Computed values

wurtzite GaN
functional: DFT-PBEsol
second-order elastic constant C33: 383.9 GPa
second-order elastic constant C44: 91.13 GPa
Poisson's ratio (Voigt–Reuss–Hill average): 0.263
empirical Vickers hardness estimate: 16.14 GPa
polycrystalline longitudinal elastic wave velocity vl: 7.376 km s⁻¹
shear sound speed (polycrystalline): 4.182 km s⁻¹
experimental value: C33 = 398 GPa (wurtzite, single crystal, bulk), C44 = 105 GPa (wurtzite, single crystal, bulk), Poisson's ratio = 0.18 (single crystal, 298 K), microindentation hardness = 10.2 GPa (wurtzite), longitudinal speed of sound = 8 km/s (wurtzite), transverse speed of sound = 4.44 km/s (from the single-crystal elastic constants)

AlBN2 (R3m), -1.5% biaxial strain in the (0001) plane
functional: DFT-PBEsol
second-order elastic constant C33: 722.6 GPa
second-order elastic constant C44: 108.6 GPa
strain-induced change in total energy: 7.193 meV atom⁻¹
direction-averaged in-plane stress σip (positive for tension): -9.531 GPa
Poisson's ratio (Voigt–Reuss–Hill average): 0.271
polycrystalline longitudinal elastic wave velocity vl: 11.87 km s⁻¹

TaTiNbN3 (I4mm)
functional: DFT-PBEsol
second-order elastic constant C33: 742.5 GPa
second-order elastic constant C44: 109.9 GPa
orientationally averaged unscreened plasma frequency: 9.235 eV
intraband plasma frequency ωp (E ∥ ab): 9.758 eV
Drude plasma energy ħω_p along the c axis: 8.087 eV
(ρλ)_avg over directions: 5.128 10⁻¹⁶ Ω m²

chalcopyrite AgGaTe2
functional: DFT-PBEsol
second-order elastic constant C33: 62.12 GPa
second-order elastic constant C44: 24.34 GPa
Poisson's ratio (Voigt–Reuss–Hill average): 0.336
polycrystalline longitudinal elastic wave velocity vl: 3.490 km s⁻¹
shear sound speed (polycrystalline): 1.736 km s⁻¹
θD^el: 187.0 K
experimental value: longitudinal speed of sound = 2.99 km/s, Debye temperature = 212 K (chalcopyrite)

CuAu-ordered Ga0.5Al0.5N (P-4m2), +1% biaxial strain in the (001) plane
functional: DFT-PBEsol
second-order elastic constant C33: 254.6 GPa
second-order elastic constant C44: 161.8 GPa
strain-induced change in total energy: 1.547 meV atom⁻¹
Poisson's ratio (Voigt–Reuss–Hill average): 0.255
polycrystalline longitudinal elastic wave velocity vl: 8.457 km s⁻¹
shear sound speed (polycrystalline): 4.853 km s⁻¹

w-BN
functional: DFT-PBEsol
second-order elastic constant C33: 1048 GPa
second-order elastic constant C44: 333.1 GPa
Poisson's ratio (Voigt–Reuss–Hill average): 0.122
empirical Vickers hardness estimate: 58.77 GPa
polycrystalline longitudinal elastic wave velocity vl: 16.07 km s⁻¹
shear sound speed (polycrystalline): 10.54 km s⁻¹
experimental value: Knoop hardness = 34 GPa (wurtzite (w-BN)), longitudinal speed of sound = 16000 m/s (wurtzite, orientational average, inelastic X-ray scattering), transverse speed of sound = 11450 m/s (wurtzite, orientational average, inelastic X-ray scattering); BN (cubic, F-43m): Poisson's ratio = 0.15

K2O6BrCl (R3m)
functional: DFT-PBEsol
second-order elastic constant C33: 18.49 GPa
second-order elastic constant C44: 13.35 GPa
frequency of the highest optical mode at Γ in the computed cell: 889.8 cm^-1
mixing enthalpy with respect to R3m KO3Br and R3m KO3Cl: 7.712 meV atom⁻¹
Poisson's ratio (Voigt–Reuss–Hill average): 0.230
polycrystalline longitudinal elastic wave velocity vl: 3.435 km s⁻¹

ZrWAlC (P63mc)
functional: DFT-PBEsol
second-order elastic constant C33: 303.4 GPa
second-order elastic constant C44: 137.7 GPa
Poisson's ratio (Voigt–Reuss–Hill average): 0.227
polycrystalline longitudinal elastic wave velocity vl: 6.097 km s⁻¹
shear sound speed (polycrystalline): 3.623 km s⁻¹
θD^el: 487.7 K

Li2CaGeO4 (I-42m), +4.5% biaxial strain in the (001) plane
functional: DFT-PBEsol
second-order elastic constant C33: 124.9 GPa
second-order elastic constant C44: 45.48 GPa
strain-induced change in total energy: 21.33 meV atom⁻¹
direction-averaged in-plane stress σip (positive for tension): 6.745 GPa
Poisson's ratio (Voigt–Reuss–Hill average): 0.236
polycrystalline longitudinal elastic wave velocity vl: 6.196 km s⁻¹

Ti2VCN2 (P3m1)
functional: DFT-PBEsol
second-order elastic constant C33: 540.6 GPa
second-order elastic constant C44: 229.5 GPa
orientationally averaged unscreened plasma frequency: 5.247 eV
intraband plasma frequency ωp (E ∥ ab): 5.289 eV
Drude plasma energy ħω_p along the c axis: 5.163 eV
(ρλ)_avg over directions: 9.031 10⁻¹⁶ Ω m²

Hf4CN2 (I4/mmm)
functional: DFT-PBEsol
second-order elastic constant C33: 394.6 GPa
second-order elastic constant C44: 130.8 GPa
Poisson's ratio (Voigt–Reuss–Hill average): 0.269
polycrystalline longitudinal elastic wave velocity vl: 5.412 km s⁻¹
shear sound speed (polycrystalline): 3.043 km s⁻¹
θD^el: 425.3 K

ordered Si0.5Sn0.5 (P3m1)
functional: DFT-PBEsol
second-order elastic constant C33: 125.3 GPa
second-order elastic constant C44: 33.48 GPa
Poisson's ratio (Voigt–Reuss–Hill average): 0.243
empirical Vickers hardness estimate: 5.759 GPa
polycrystalline longitudinal elastic wave velocity vl: 4.980 km s⁻¹
shear sound speed (polycrystalline): 2.900 km s⁻¹